DFT results

B3LYP predicts that D024 ZrPd3 (P6_3/mmc) has an enthalpy of formation of -0.95 eV atom⁻¹. As measured, it has a formation enthalpy of -0.8747 eV/atom (powder, direct synthesis calorimetry). r2SCAN predicts that BeSiP2 (Pmc2_1) has an enthalpy of formation of -0.43 eV atom⁻¹. r2SCAN predicts that TiNb3Mo4 (Pmmm) has an enthalpy of formation of -0.10 eV atom⁻¹. r2SCAN predicts that ScRh2In (Fm-3m) has an enthalpy of formation of -0.93 eV atom⁻¹.